Calculated properties

Within PBEsol, GaAl2P3 (I-4m2) is found to have a calculated band gap of 1.45 eV.
Within HSE06, cubic BeTe (F-43m) (+1% uniaxial strain along [111]) is found to have a calculated band gap of 2.59 eV. In the lab, unstrained BeTe (zincblende, F-43m) shows a band gap of 2.7 eV.
hexagonal AgNbSe2 (P63mc) was studied in HSE06, where its calculated band gap equals 0.23 eV.
Within HSE06, hexagonal NaMgSb (P63mc) is found to have a calculated band gap of 1.34 eV.
Within HSE06, 2H-CsNiF3 is found to have a calculated band gap of 6.16 eV.
Within GW (G0W0@PBE), tetragonal GaYN2 (P-4m2) is found to have a calculated band gap of 1.10 eV.
hcp Ru was studied in LDA, where its calculated band gap equals 0.00 eV. In the lab, it shows a band gap of 0 eV (a metal, no gap).
Within GLLB-SC, zinc-blende GaAs (F-43m) (+3% uniaxial strain along [001], other dimensions held) is found to have a calculated band gap of 0.49 eV. As measured, unstrained GaAs (zincblende, F-43m) has a band gap of 1.42 eV (300 K, spectroscopic ellipsometry).
tetragonal Sr2Cl3 (P42/mcm) (no spin) was studied in r2SCAN, where its calculated band gap equals 0.00 eV.
Within HSE06@PBE, KLaS2 (R-3m) (at 4.5 GPa) is found to have a calculated band gap of 3.36 eV. As measured, KLaS2 (R-3m) has a band gap of 3.82 eV (doped, band edge in photoluminescence excitation).
tetragonal rutile SnO2 was studied in HSE06@PBE, where its calculated band gap equals 2.72 eV. When it is measured, the band gap is 3.5 eV (n-type electrode).
Within PBE0@PBE, monoclinic ordered In0.25Al0.5Ga0.25As0.75Sb0.25 (Cm) is found to have a calculated band gap of 1.86 eV.
cubic ZnSe was studied in HSE06, where its calculated band gap equals 2.50 eV. In experiments on it, the band gap is 2.67 eV (cubic, 300 K).
monoclinic SrThF6 (C2/m) was studied in r2SCAN, where its calculated band gap equals 6.96 eV.
Within LDA, body-centered cubic Mo (+1.6% biaxial strain in the (001) plane) is found to have a calculated band gap of 0.00 eV. As measured, unstrained Mo (Im-3m) has a band gap of 0 eV (a metal, no gap).
Within r2SCAN+D4, trigonal Ge2Sb2Te5 (P3m1) is found to have a calculated band gap of 0.25 eV. Measurements on Ge2Sb2Te5 (phase not stated) find an optical gap of 0.5 eV (polycrystal, optical absorption).
Within G0W0 with spin-orbit coupling, rhombohedral KNbCl6 (R-3) is found to have a calculated band gap of 4.41 eV.
Within HSE06, hexagonal Na7Zn3Cl13 (P63) is found to have a calculated band gap of 5.66 eV.
Within HSE06, rhombohedral Pb3Bi2Te6 (R-3m) is found to have a calculated band gap of 0.99 eV.
Within HSE06, KNaPdH2 (P4/nmm) is found to have a calculated band gap of 0.76 eV.
cubic perovskite BaSiO3 (Pm-3m) was studied in HSE06, where its calculated band gap equals 3.33 eV.
Within GW (G0W0@r2SCAN), trigonal Ba3ONBr (P3m1) (start: r²SCAN) is found to have a calculated band gap of 2.23 eV.
Within PBE, Rb2TiF6 (P-3m1) is found to have a calculated band gap of 4.84 eV.
anti-CdCl2-type Cs2O (at 1.5 GPa) was studied in PBE+D3, where its calculated band gap equals 1.41 eV. In the lab, Cs2O (R-3m) at ambient pressure shows a band gap of 2.0 eV.
wurtzite MgSe (P63mc) (-1% biaxial strain in the (0001) plane) was studied in PBE0@PBE, where its calculated band gap equals 4.35 eV. As measured, unstrained MgSe (zinc blende, F-43m) has a band gap of 4.05 eV (300 K).
Within r2SCAN+rVV10, Sr4In2N (I41/amd) is found to have a calculated band gap of 0.00 eV.
Within GFN1-xTB (tight binding), zinc-blende BP (F-43m) (at 12 GPa) is found to have a calculated band gap of 2.00 eV. As measured, BP (F-43m) at ambient pressure has a band gap of 2.0 eV (300 K).
monoclinic ordered Zr0.5Ti0.5SSe (Pm) (+1.2% biaxial strain in the (100) plane) was studied in PBEsol, where its calculated band gap equals 0.00 eV.
Within PBE0@PBE, YInSiGeO7 (P1) is found to have a calculated band gap of 5.60 eV.
Within HSE06, orthorhombic BeICl (Ima2) is found to have a calculated band gap of 5.60 eV.
Within r2SCAN+U, rhombohedral FeCrRh2O6 (R3) is found to have a calculated band gap of 1.31 eV.
cubic PbF2 (Fm-3m) was studied in HSE06, where its calculated band gap equals 5.74 eV. Measurements on it find a band gap of 5.0 eV (cubic).